Simulation summary

BaMg2V2O8 (I41/acd) by r2SCAN meta-GGA => Λ at κ_cum/κL = 0.5 (r2SCAN phonon BTE, 300 K) 17.9 nm, four-phonon (4ph) share of scattering among the phonons responsible for heat transport at 300 K from the Peierls–Boltzmann equation in r2SCAN 9 %
RbY(TeO3)2 (#14), temperature: 300 by r2SCAN meta-GGA => Λ at κ_cum/κL = 0.5 (r2SCAN phonon BTE, 300 K) 1.8 nm
sylvite (KCl) by r²SCAN+rVV10 => Λ at κ_cum/κL = 0.5 (r2SCAN phonon BTE, 300 K) 12.9 nm, isotopically pure average lattice thermal conductivity at 300 K (r2SCAN, BTE) 7.01 W/(m K), four-phonon (4ph) share of scattering among the phonons responsible for heat transport at 300 K from the Peierls–Boltzmann equation in r2SCAN 30 %, maximum directional lattice thermal conductivity at 300 K from the Boltzmann transport equation with r2SCAN 6.90 W/(m K), κ_lat along the a axis at 300 K from the phonon Boltzmann equation in r2SCAN 6.90 W/(m K), r2SCAN lattice thermal conductivity κL in the b direction at 300 K from the phonon Boltzmann equation 6.90 W/(m K) [experiment: thermal conductivity = 6.7 W/(m K) (295 K, experimental value quoted from Sirdeshmukh's Alkali Halides handbook)]
SrTa2O6 (Pnma) by r2SCAN meta-GGA => Λ at κ_cum/κL = 0.5 (r2SCAN phonon BTE, 300 K) 18.0 nm, isotopically pure average lattice thermal conductivity at 300 K (r2SCAN, BTE) 5.08 W/(m K), four-phonon (4ph) share of scattering among the phonons responsible for heat transport at 300 K from the Peierls–Boltzmann equation in r2SCAN 5 %
Tm(OH)2Cl (P21/m) by r²SCAN+rVV10 => Λ at κ_cum/κL = 0.5 (r2SCAN phonon BTE, 300 K) 27.1 nm, isotopically pure average lattice thermal conductivity at 300 K (r2SCAN, BTE) 5.62 W/(m K), four-phonon (4ph) share of scattering among the phonons responsible for heat transport at 300 K from the Peierls–Boltzmann equation in r2SCAN 9 %, highest directional κL at 300 K (r2SCAN+vdW) 8.6 W/(m K), κ_lat along the a axis at 300 K from the phonon Boltzmann equation in r2SCAN 5.20 W/(m K), r2SCAN lattice thermal conductivity κL in the b direction at 300 K from the phonon Boltzmann equation 8.60 W/(m K)
Sn3Se2S4 (#12) by r²SCAN+rVV10 => Λ at κ_cum/κL = 0.5 (r2SCAN phonon BTE, 300 K) 47.6 nm, isotopically pure average lattice thermal conductivity at 300 K (r2SCAN, BTE) 6.96 W/(m K), highest directional κL at 300 K (r2SCAN+vdW) 10.4 W/(m K)
GaZrS3 (#164) by r²SCAN+rVV10 => Λ at κ_cum/κL = 0.5 (r2SCAN phonon BTE, 300 K) 77.7 nm, isotopically pure average lattice thermal conductivity at 300 K (r2SCAN, BTE) 13.99 W/(m K), four-phonon (4ph) share of scattering among the phonons responsible for heat transport at 300 K from the Peierls–Boltzmann equation in r2SCAN 9 %, highest directional κL at 300 K (r2SCAN+vdW) 19.1 W/(m K)
RbTa(PO4)2 (#15), temperature: 300 by r2SCAN meta-GGA => Λ at κ_cum/κL = 0.5 (r2SCAN phonon BTE, 300 K) 1.4 nm
ordered Cs0.5Rb0.5PdTe2 (#13) by r²SCAN+rVV10 => Λ at κ_cum/κL = 0.5 (r2SCAN phonon BTE, 300 K) 8.8 nm, isotopically pure average lattice thermal conductivity at 300 K (r2SCAN, BTE) 0.32 W/(m K), four-phonon (4ph) share of scattering among the phonons responsible for heat transport at 300 K from the Peierls–Boltzmann equation in r2SCAN 12 %, maximum directional lattice thermal conductivity at 300 K from the Boltzmann transport equation with r2SCAN 0.43 W/(m K)